compound; symmetry; functional; result; experimental value
Rb2AmCl5; Pnma; r²SCAN+rVV10; "calculated Eg (direct) 0.66 eV; calculated band gap with SOC 0.46 eV"; -
Cs2MnPo2; Ibam; HSE06; "calculated Eg (direct) 2.55 eV; calculated band gap with SOC 1.92 eV"; -
AsSe2; C2; HSE06; "calculated Eg (direct) 1.89 eV; calculated band gap with SOC 1.74 eV"; -
C28H34N4; P-1; HSE06; "calculated Eg (direct) 3.51 eV; calculated band gap with SOC 3.51 eV"; -
Cu2CdGeTe3S; Cm; HSE06; calculated Eg (direct) 0.78 eV; -
C2H5LiO2; Pbca; HSE06; "calculated Eg (direct) 6.79 eV; calculated band gap with SOC 6.69 eV"; -
Ba3InAs3; Pnma; HSE06; "calculated Eg (direct) 1.05 eV; calculated band gap with SOC 0.96 eV"; -
KNaCeF6; P-3; HSE06; "calculated Eg (direct) 4.61 eV; calculated band gap with SOC 4.46 eV; calculated smallest same-k valence-to-conduction gap with SOC 4.46 eV"; -
gallium phosphate (GaPO4); R-3; HSE06; "calculated Eg (direct) 6.77 eV; calculated band gap with SOC 6.77 eV"; GaPO4 (P3121): band gap = 7.1 eV
Mg(HF2)2; Fddd; HSE06; "calculated Eg (direct) 9.91 eV; calculated band gap with SOC 9.91 eV"; -
RbLa2CuS4; Cmcm; r²SCAN+rVV10; calculated Eg (direct) 1.33 eV; -
Pb5HfSi4O15; P1; HSE06; calculated Eg (direct) 3.39 eV; -
C5H6O3; P2_1/c; r²SCAN+rVV10; calculated Eg (direct) 4.30 eV; -
cobalt arsenate (Co3(AsO4)2); I-4; HSE06; calculated Eg (direct) 3.49 eV; -
Ce4O4I3Cl; P4mm; HSE06; calculated Eg (direct) 2.88 eV; -
Hg2CdTe2Se; P3m1; r²SCANh; "calculated Eg (direct) 0.25 eV; crystallographic density Dx 7.12 g/cm³; energy relative to competing phases 32 meV/atom"; -